Computed values

trigonal Pb3S2Se (P-3m1) by r2SCAN meta-GGA → lowest optical phonon at the zone centre (negative if imaginary) 35.87 cm⁻¹, mean linear thermal expansion coefficient at 300 K 24.89 10⁻⁶/K, thermal expansion coefficient across the c axis at 300 K 25.46 10⁻⁶/K, thermal expansion coefficient along the c axis at 300 K 23.75 10⁻⁶/K, mean Grüneisen parameter at 300 K 2.847, heat capacity at constant pressure at 300 K 155.40 J/(mol K)
rhombohedral RhAuS2 (R-3m) by GGA-PBEsol → lowest optical phonon at the zone centre (negative if imaginary) 83.86 cm⁻¹, mean linear thermal expansion coefficient at 300 K 3.464 10⁻⁶/K, thermal expansion coefficient across the c axis at 300 K 1.223 10⁻⁶/K, thermal expansion coefficient along the c axis at 300 K 7.945 10⁻⁶/K, mean Grüneisen parameter at 300 K 0.587, heat capacity at constant pressure at 300 K 87.12 J/(mol K)
GeSi7 (Pmm2) by GGA-PBEsol → lowest optical phonon at the zone centre (negative if imaginary) 106.5 cm⁻¹, mean linear thermal expansion coefficient at 300 K 2.731 10⁻⁶/K, mean Grüneisen parameter at 300 K 0.447, heat capacity at constant pressure at 300 K 163.12 J/(mol K), entropy at 298.15 K 168.88 J/(mol K)
tetragonal AlV2 (I4/mmm) by PET-OMAD-S (machine-learned potential) → lowest optical phonon at the zone centre (negative if imaginary) 260.0 cm⁻¹, mean linear thermal expansion coefficient at 300 K 7.238 10⁻⁶/K, mean Grüneisen parameter at 300 K 1.158, heat capacity at constant pressure at 300 K 67.74 J/(mol K), entropy at 298.15 K 75.42 J/(mol K)
half-Heusler AlLiGe by PET-OMAD-S (machine-learned potential) → lowest optical phonon at the zone centre (negative if imaginary) 288.6 cm⁻¹, mean linear thermal expansion coefficient at 300 K 13.22 10⁻⁶/K, mean Grüneisen parameter at 300 K 1.126, heat capacity at constant pressure at 300 K 66.90 J/(mol K), entropy at 298.15 K 75.39 J/(mol K)
pyrite-type NiS2 (Pa-3) by r2SCAN meta-GGA → lowest optical phonon at the zone centre (negative if imaginary) 136.2 cm⁻¹, mean linear thermal expansion coefficient at 300 K 11.84 10⁻⁶/K, mean Grüneisen parameter at 300 K 1.537, heat capacity at constant pressure at 300 K 69.48 J/(mol K), entropy at 298.15 K 78.99 J/(mol K) [experimental value: heat capacity 70.6 J/(mol K) (298 K), standard entropy 72 J/(mol K) (298 K)]
cubic Hf3MgN (Pm-3m) by GGA-PBEsol → lowest optical phonon at the zone centre (negative if imaginary) 131.6 cm⁻¹, mean linear thermal expansion coefficient at 300 K 6.824 10⁻⁶/K, mean Grüneisen parameter at 300 K 1.427, heat capacity at constant pressure at 300 K 112.25 J/(mol K), entropy at 298.15 K 156.15 J/(mol K)
cubic GaRh2Mg (Fm-3m) by r2SCAN meta-GGA → lowest optical phonon at the zone centre (negative if imaginary) 190.2 cm⁻¹, mean linear thermal expansion coefficient at 300 K 10.05 10⁻⁶/K, mean Grüneisen parameter at 300 K 1.920, heat capacity at constant pressure at 300 K 94.00 J/(mol K), entropy at 298.15 K 116.64 J/(mol K)
AgMg2GaSe4 (I-42m) by PET-OMAD-S (machine-learned potential) → lowest optical phonon at the zone centre (negative if imaginary) 45.43 cm⁻¹, mean linear thermal expansion coefficient at 300 K 6.189 10⁻⁶/K, mean Grüneisen parameter at 300 K 0.610, heat capacity at constant pressure at 300 K 188.00 J/(mol K), entropy at 298.15 K 298.48 J/(mol K)
calcite-type MgCO3, at a pressure of 15 GPa by PET-OMAD-S (machine-learned potential) → lowest optical phonon at the zone centre (negative if imaginary) 223.9 cm⁻¹, mean linear thermal expansion coefficient at 300 K 4.973 10⁻⁶/K, mean Grüneisen parameter at 300 K 0.917, heat capacity at constant pressure at 300 K 71.30 J/(mol K), entropy at 298.15 K 56.00 J/(mol K) [experimental value: MgCO3 (R-3c) at ambient pressure: Grüneisen parameter 1.35 (single crystal, 298 K, thermodynamic, with Hill average bulk modulus), heat capacity 75.52 J/(mol K) (298 K); MgCO3 (calcite, R-3c) at ambient pressure: linear thermal expansion coefficient 11 10⁻⁶/K (single value for anisotropic crystal); MgCO3 (magnesite, R-3c) at ambient pressure: standard entropy 65.7 J/(mol K) (298.15 K)]
Hf2CN4 (P-3m1) by r2SCAN meta-GGA → lowest optical phonon at the zone centre (negative if imaginary) 117.5 cm⁻¹, mean linear thermal expansion coefficient at 300 K 6.135 10⁻⁶/K, thermal expansion coefficient across the c axis at 300 K 6.446 10⁻⁶/K, thermal expansion coefficient along the c axis at 300 K 5.513 10⁻⁶/K, mean Grüneisen parameter at 300 K 1.462, heat capacity at constant pressure at 300 K 119.63 J/(mol K)
cubic PtS2 (Fd-3m) by PET-OMAD-S (machine-learned potential) → lowest optical phonon at the zone centre (negative if imaginary) 87.13 cm⁻¹, mean linear thermal expansion coefficient at 300 K 3.211 10⁻⁶/K, mean Grüneisen parameter at 300 K 0.237, heat capacity at constant pressure at 300 K 65.85 J/(mol K), entropy at 298.15 K 77.88 J/(mol K) [experimental value: PtS2 (Cd(OH)2 type, P-3m1): linear thermal expansion coefficient 37 10⁻⁶/K (powder, along c, 293 to 523 K, high-temperature X-ray diffraction); PtS2 (P-3m1): heat capacity 65.9 J/(mol K) (298.15 K), standard entropy 74.7 J/(mol K) (298.15 K, evaluated compilation)]
rhombohedral Sr2SSe (R-3m) by GGA-PBEsol → lowest optical phonon at the zone centre (negative if imaginary) 103.1 cm⁻¹, mean linear thermal expansion coefficient at 300 K 13.76 10⁻⁶/K, thermal expansion coefficient across the c axis at 300 K 14.00 10⁻⁶/K, thermal expansion coefficient along the c axis at 300 K 13.29 10⁻⁶/K, mean Grüneisen parameter at 300 K 1.438, heat capacity at constant pressure at 300 K 97.56 J/(mol K)
anti-CdI2-type Ti2O (P-3m1) by r2SCAN meta-GGA → lowest optical phonon at the zone centre (negative if imaginary) 171.7 cm⁻¹, mean linear thermal expansion coefficient at 300 K 7.399 10⁻⁶/K, thermal expansion coefficient across the c axis at 300 K 7.075 10⁻⁶/K, thermal expansion coefficient along the c axis at 300 K 8.048 10⁻⁶/K, mean Grüneisen parameter at 300 K 1.542, heat capacity at constant pressure at 300 K 63.06 J/(mol K)
orthorhombic Ti2BaCaO6 (Amm2) by PET-OMAD-S (machine-learned potential) → lowest optical phonon at the zone centre (negative if imaginary) 90.00 cm⁻¹, mean linear thermal expansion coefficient at 300 K 8.270 10⁻⁶/K, mean Grüneisen parameter at 300 K 0.619, heat capacity at constant pressure at 300 K 199.8 J/(mol K), entropy at 298.15 K 209.5 J/(mol K)
MgRh2Al (Fm-3m) by GGA-PBEsol → lowest optical phonon at the zone centre (negative if imaginary) 194.9 cm⁻¹, mean linear thermal expansion coefficient at 300 K 9.278 10⁻⁶/K, mean Grüneisen parameter at 300 K 1.763, heat capacity at constant pressure at 300 K 91.28 J/(mol K), entropy at 298.15 K 103.76 J/(mol K)